Calculated properties

Calculations on BaSr9Ca2 (space group P4/mmm, no. 123) with r²SCAN yield a Ba 5p orbital occupancy per atom of 6.0 and an occupied Ba 5p band center relative to the Fermi level of -14.75 eV. Calculations on MgZnCoF6 (space group P-31c) with HSE yield a largest unsigned sphere-projected magnetic moment among cobalt sites of 2.66 μB. With MACE-MPA-0 (machine-learned potential), we obtain for Mo2PtB2 (space group Immm, no. 71) a heat of formation of -0.37 eV/atom. With r2SCAN+rVV10, we obtain for C7H6Cl2N2O (space group P21/c, no. 14) an energy separation ΔE to the next valence band of 0.00 eV. With r2SCAN with HSE06 band edges, we obtain for a F-on-O substitution in strontium peroxide (SrO2) (space group Pnma, no. 62) (4c site at fractional coordinates (0.37, 0.25, 0.57), chemical potentials from the compound's predicted decomposition products) (remark: further charges may be stable) a defect formation enthalpy with the Fermi energy at midgap of 0.24 eV. With r²SCAN, we obtain for Zr3ZnAl3Ge2 (space group P-62m, no. 189) a magnitude of e²qQ/h at the Zn site of 0.599 MHz, a highest zero-field quadrupole resonance frequency of the Zn nuclei of 0.180 MHz, a principal component of the electric field gradient at the aluminum site of 0.98 ×10²¹ V/m², an Al quadrupolar asymmetry parameter ηQ of 0.90, a magnitude of e²qQ/h at the Al site of 3.46 MHz and a highest zero-field quadrupole resonance frequency of the Al nuclei of 0.930 MHz. When BaSnO3 (Pm-3m) is measured, the bulk modulus is 176 GPa (cubic perovskite, powder, 300 K, high-pressure synchrotron x-ray diffraction). Calculations on cubic barium stannate (space group Pm-3m, no. 221) with r2SCAN+rVV10 yield an incompressibility of 164 GPa. In the lab, ZnS (F-43m) shows a thermal conductivity of 0.264 W/(cm K) (zincblende, 273 K). With HSE, we obtain for zincblende zinc sulfide (temperature: 300) a largest eigenvalue of the κl tensor at 300 K (HSE06 + BTE) of 35.39 W/mK, a directionally averaged lattice thermal conductivity κL of the isotopically pure crystal at 300 K from the HSE06 phonon BTE of 39.50 W/mK, a HSE06-BTE ratio of four-phonon to total scattering for heat-conducting modes at T = 300 K of 17.6 %, a phonon mean free path at 50% cumulative lattice thermal conductivity at 300 K (BTE, HSE06) of 303.7 nm, a BTE-calculated a-axis lattice thermal conductivity κL at T = 300 K at the HSE06 level of 35.39 W/mK and a κ_lat along the b axis at 300 K from the phonon Boltzmann equation in HSE06 of 35.39 W/mK. With r²SCAN, we obtain for ZrRh5As (space group P4/mmm) a Zr 4d PDOS at EF (states/eV/Zr atom) of 0.23, a Rh 4d PDOS at EF (states/eV/Rh atom) of 0.70, an As 4s PDOS at EF (states/eV/As atom) of 0.063 and an As 4p PDOS at EF (states/eV/As atom) of 0.14. Calculations on VCu5 (space group Cmmm) with DFT-LDA yield a near-Fermi-level density of states (DOS, window half-width ≈ 0.2 eV) of 0.727 states/eV per atom, a spin polarization P close to the Fermi level of 25.56 % and a maximum local spin moment of 1.654 μB. Calculations on Ca2Pt4AuGe3 (space group P-4m2, no. 115) with r²SCAN yield an ε2^inter(3 eV) of 8.6 and an ε2^inter(5 eV) of 6.0. Calculations on La2Pt4AuAl3 (space group P-4m2) with r²SCAN yield a La 5d PDOS at EF (states/eV/La atom) of 0.56, a La 4f PDOS at EF (states/eV/La atom) of 0.081, a Pt 5d PDOS at EF (states/eV/Pt atom) of 0.20, an Au 5d PDOS at EF (states/eV/Au atom) of 0.072 and an Al 3p PDOS at EF (states/eV/Al atom) of 0.40. Calculations on a Cr-on-Pt substitution in platinum disulfide (PtS2) (space group R-3m, no. 166) (Δμ at the growth limit of lowest defect ΔHf) with r2SCAN+rVV10 with HSE06 band edges (remark: further charges may be stable) yield a defect formation enthalpy with the Fermi energy at midgap of 0.57 eV. With r²SCAN, we obtain for PrAsS (space group Pnma) a density of states at the Fermi level of 0.004 per eV per atom. Calculations on Fe2InO (space group I41/amd, no. 141) with BEEF-vdW (remark: not the ground state) yield an average volume per atom of 17.1 Å³/atom. With r²SCAN, we obtain for Ta3Mn8Al (space group P3m1) a nearest-neighbour Mn–Mn distance of 2.36 angstrom, a shortest Mn–Al bond length of 2.81 angstrom and a shortest Ta–Mn bond length of 2.81 angstrom. Calculations on PrAsO4 (space group I41/a) (at 300 K) with r²SCAN yield a cutoff frequency for 50% of the phonon heat transport of 71 cm^-1 and a cutoff frequency for 90% of the phonon heat transport of 181 cm^-1. Calculations on Rb3K3MnBr8 (space group R-3m, no. 166) with r2SCAN+U+rVV10 yield a net magnetization of 0.10 T. When MoO3 (Pnma) is measured, the refractive index is 2.3 and the electronic permittivity is 5.31. With r2SCAN+rVV10 shifted to the HSE06 gap, we obtain for molybdenum trioxide (MoO3) (space group Cmcm, no. 63) a static refractive index n(0) of 2.63, a high-frequency relative permittivity of 6.92, a real part of the complex refractive index at 589 nm of 3.37, a long-wavelength birefringence of 0.564, a birefringence value (Δn) at λ = 589 nm of 1.650 and a direct absorption onset at α = 1 μm⁻¹ of 2.05 eV. Calculations on Ti6NiGe2 (space group P-62m, no. 189) with r²SCAN yield a Ti 3d PDOS at EF (states/eV/Ti atom) of 0.71, a Ni 3d PDOS at EF (states/eV/Ni atom) of 0.31, a Ge 4s PDOS at EF (states/eV/Ge atom) of 0.008 and a Ge 4p PDOS at EF (states/eV/Ge atom) of 0.12. Calculations on Ca3PtO6 (space group R-3, no. 148) with r²SCAN yield a density of states at the Fermi level of 0.56 per eV per atom. With r²SCAN, we obtain for Ca3MgGa2 (space group P4/mmm) (remark: metallic, and in good metals electrons carry most of the heat) a K/μ of 1.56, a longitudinal speed of sound of 4.65 km/s, a transverse sound velocity of 2.74 km/s, an average elastic wave velocity vm of 3.03 km/s, a ΘD of 303 K and a minimum lattice thermal conductivity of 0.64 W/mK. With HSE, we obtain for Sc3RuGaAl2Ge2 (space group Amm2) a near-Fermi-level density of states (DOS, window half-width ≈ 0.2 eV) of 0.171 states/eV per atom. With WC, we obtain for K2Ca2BiAs (space group P4mm, no. 99) a calculated band gap Eg of 1.00 eV. With HSE, we obtain for YAuTe2 (space group R3m, no. 160) a calculated band gap Eg of 1.01 eV. Calculations on a neutral missing F atom in Sr2Bi2Ti2OF2 (space group I4/mmm, no. 139) (under fluorine-rich conditions) with r²SCAN yield a formation energy before relaxation of 6.63 eV and a ΔM_net of 0.3 μB. Calculations on Na2MnGe2Se6 (space group I4/mcm) (at 300 K) with r2SCAN+rVV10 yield a lattice thermal conductivity κL in the a direction of 0.72 W/mK, a lattice contribution to the b-axis thermal conductivity of 0.72 W/mK and a c-axis lattice thermal conductivity of 1.5 W/mK. Calculations on a vacancy of O next to a vacancy of Si in ZrSiO4 (space group I41/amd) with HSE (remark: v_O–v_Si can rearrange into a lower defect; v_Si can rearrange into a lower defect) yield an Eb (energy cost of separating the pair) for EF = Ev + Eg/2 of 5.58 eV and an Eb (energy cost of separating the pair) for Fermi level at the host's own trapped electron's level of -0.70 eV. With r²SCAN, we obtain for Fr3Cs2HBr4 (space group C2/m) (remark: doubtful: the cell and its end members may not have kept one structure) a ΔH_mix relative to Fr5HBr4 (I4/m) and Cs5HBr4 (I4/m) of 0.874 meV per atom. With r²SCAN, we obtain for Ga3Al4 (space group Immm) an ε2^inter(0.5 eV) of 125, an ε2^inter(0.75 eV) of 67, an ε2^inter(1 eV) of 52, an ε2^inter(1.25 eV) of 51, an ε2^inter(1.5 eV) of 37 and an ε2^inter(2 eV) of 20. Calculations on ScNi6Al6 (space group Immm, no. 71) with r²SCAN yield a total magnetic moment per atom of 0.04 μB/atom. With r²SCAN, we obtain for MgP2O6 (space group C2/c) (no spin) an average volume per atom of 11.3 Å³/atom.